First-principles data

Compound & Symmetry & Case & experimental value & Method & Remark & Result \\
\hline
Fm-3m Co2MnGe(111) on P63/mmc Ru(0001) & - & - & - & r2SCAN+rVV10 & - & W_sep 4.86 J/m²; shortest interatomic distance across the interface 2.46 Å; contact potential difference (CPD) -0.927 eV \\
discandium carbide (0001) (P-3m1)/arsenic triselenide (010) (P21/c) & - & - & - & r2SCAN+rVV10 & - & shortest interatomic distance across the interface 2.59 Å; interface dipole potential -0.37 eV \\
Fe3Ir2Pt & P4/mmm & - & - & r²SCAN & metallic, and in good metals electrons carry most of the heat & B/G 2.13; longitudinal sound velocity 5.02 km/s; shear wave velocity 2.70 km/s; mean sound speed 3.01 km/s; T_Debye 376 K; lower limit of lattice thermal conductivity 1.0 W m⁻¹ K⁻¹ \\
NiAs-type MgTe & P63/mmc & - & MgTe (F-43m): band gap = 3.5 eV (quoted in the Experimental column of Table 1) & r2SCAN+rVV10 & - & calculated smallest direct band-gap energy E_g,dir 2.79 eV \\
RbBiSiS4 & P21/c & p-type conduction & - & r2SCAN + spin-orbit coupling & - & S at carrier concentration 1e+18 cm⁻³ and T = 900 K 794 uV/K; S at carrier concentration 1e+19 cm⁻³ and T = 900 K 596 uV/K; S at carrier concentration 1e+20 cm⁻³ and T = 900 K 398 uV/K; S at carrier concentration 1e+21 cm⁻³ and T = 900 K 203 uV/K \\
NdSI & R-3m & H at an interstitial site (H_i) & - & the study of a defect (r2SCAN+rVV10, against HSE06's band edges) & - & ΔH_f of the defect at E_F = E_VBM + E_g/2 in its most favorable growth limit 1.75 eV \\
FeAu2InO6 & C2/c & - & - & r²SCAN & - & Néel temperature 154 K; smallest spin wave velocity 7.9 km/s \\
CaMg2Ag2Sn2(01-12) & R-3m & Ca-terminated, with Ag beneath & - & r²SCAN & - & work function φ 2.9 eV \\
TaMn3Ni12 & P4/mmm & - & - & r²SCAN & - & density of states at the Fermi level with spin-orbit coupling 0.55 per eV per atom; atomization energy per atom with SOC 4.73 eV per atom \\
CmSeBr & P21/c & - & - & r2SCAN+rVV10 & - & conduction-band effective mass 14.00 m0 \\
Mo2ReSe6 & Cm & - & - & r2SCAN+SOC & - & density of states within about 0.2 eV of the Fermi energy 0.447 states/eV per atom \\
Cu5Sn & R32 & +2.25% shear strain between [1-100] and [0001] & unstrained Cu5Sn (phase not stated): band gap = 0 eV (metallic, no gap) & SCAN+rVV10 & - & calculated E_g 0.0 eV \\
trigonal Li2ZrF6 & - & p-type conduction & - & r2SCAN + spin-orbit coupling & The holes are so heavy that they may hop rather than move in bands, which the calculation assumes & max. power factor/τ (T = 300 K) 24 ×10¹⁰ W/(m K² s); max. power factor/τ (T = 600 K) 27 ×10¹⁰ W/(m K² s); max. power factor/τ (T = 900 K) 27 ×10¹⁰ W/(m K² s) \\
Ti2CO & R-3m & spin-orbit: if heavy & - & linear response in r2SCAN & - & electron-phonon coupling strength 0.44 \\
ZnBeTe2 & Pmn21 & F on Te's site, site 2a at 0 0.39 0.27 & - & r2SCAN+rVV10 with HSE06 band edges & - & (1−/1+) defect level above the top of the valence band 1.23 eV; (1−/1+) defect level below the bottom of the conduction band 1.39 eV \\
LiTaCoGa & F-43m & - & - & HSE06 & - & calculated E_g 1.6 eV \\
CsRb3Au4 & R-3m & - & - & r²SCAN & - & conduction-band effective mass 0.27 m0 \\
SrCuPaS4 & P21/m & - & - & HSE06 & - & calculated smallest direct band-gap energy E_g,dir 1.37 eV; calculated E_gap with SO coupling 1.23 eV; calculated SOC-corrected minimum direct gap 1.28 eV \\
Na2GeMoN4 & I-4 & - & - & HSE06 & - & minimum optical phonon frequency ω_min at the Γ point (imaginary modes negative) 126.1 cm-1 \\
Sc4PAsBi2 & P2/m & +5.4% shear strain between [010] and [001] & - & r²SCAN & - & density of states within about 0.2 eV of the Fermi energy 0.226 states/eV per atom; elastic strain energy 10.38 meV atom⁻¹; shear stress τ 2.621 GPa \\
Ba3Sr2CaTe6 & C2/m & at 600 K & - & r2SCAN+rVV10 & - & force from third-order IFCs as % of that from second-order IFCs at classical thermal displacements 29; percentage of the inverse lifetime of heat-carrying phonons due to four-phonon collisions 18; coherences' conductivity κ_C as a percentage of total lattice thermal conductivity 12 \\
C2H2K2N8O5 & Pnna & - & - & r2SCAN+rVV10 & - & per-atom electron population of the occupied N(2p) states 2.9; N 2p-band center vs. VBM (occupied states) -5.04 eV; per-atom electron population of the occupied H(1s) states 0.4; H 1s-band center vs. VBM (occupied states) -7.41 eV \\
Ti3V2O9 & C2/c & - & - & r2SCAN+U & - & magnetization M 0.0 μ_B/atom \\
HfNi5P4 & Immm & - & - & r²SCAN & - & intraband plasma frequency 3.86 eV; √⟨v_F²⟩ 3.93 ×10⁵ m/s; interconnect figure of merit ρλ 13.9 ×10⁻¹⁶ Ω m²; minimum plasma frequency 2.75 eV; plasma frequency along the direction where it is highest 4.33 eV; product of bulk resistivity and mean free path (ρ_0λ) along the optimal axis 11.0 ×10⁻¹⁶ Ω m² \\
Ba2Sr5Sb3O2 & I4/mmm & - & - & r2SCAN+rVV10 & - & average QTAIM charge of Ba 1.19 e; average QTAIM charge of Sr 1.38 e; average QTAIM charge of Sb -2.07 e; average QTAIM charge of O -1.54 e \\
MnInAlS4 & I-4 & at 600 K & - & r²SCAN & - & κ_ph 3.5 W m⁻¹ K⁻¹; k_L (no isotope scattering) 3.5 W m⁻¹ K⁻¹; κ_lat (grain size 100 nm) 2.1 W m⁻¹ K⁻¹; phonon thermal diffusivity 2.0 mm²/s; C_V per unit volume 1.73 MJ/(m³ K); specific-heat-weighted anharmonic phonon linewidth in percent of frequency 2.3 \\
V2Zn3 & P-1 & - & - & HISS & - & density of states within about 0.4 eV of the Fermi energy 0.239 states/eV per atom; near-E_F spin polarization -26.24 %; maximum local spin moment 1.052 μB \\
La8RuRh3 & C222 & - & - & r²SCAN & - & single-crystal elastic constant C44 14.4 GPa; single-crystal elastic constant C55 13.3 GPa; single-crystal elastic constant C66 11.7 GPa \\
Ga2SnO4 & Ama2 & - & - & r²SCAN & - & powder SHG coefficient 2.88 pm/V; max. d_SHG (all polarizations parallel) 5.28 pm/V; Miller δ 0.115 pm/V \\
BaIn2(P2O7)2 & C2/c & at 300 K & - & r²SCAN & - & κ_ph 1.2 W m⁻¹ K⁻¹; k_L (no isotope scattering) 1.2 W m⁻¹ K⁻¹; κ_lat (grain size 100 nm) 1.1 W m⁻¹ K⁻¹; phonon thermal diffusivity 0.61 mm²/s; C_V per unit volume 2.03 MJ/(m³ K); specific-heat-weighted anharmonic phonon linewidth in percent of frequency 3.4 \\
Fe2CoAl & F-43m & - & - & r²SCAN & metallic, and in good metals electrons carry most of the heat & κ_e at 300 K (Wiedemann–Franz, PBEsol) 61 W m⁻¹ K⁻¹; B/G 2.65; longitudinal sound velocity 5.97 km/s; shear wave velocity 2.99 km/s; mean sound speed 3.36 km/s; T_Debye 441 K; lower limit of lattice thermal conductivity 1.3 W m⁻¹ K⁻¹ \\
Tm3B5O12 & Pmna & Zr replacing Tm (ZrTm), site 4e at 0.13 0 0 & - & r2SCAN with HSE06 band edges & - & FWHM at 300 K of the luminescence from hole capture by a centre of charge 0 0.73 eV \\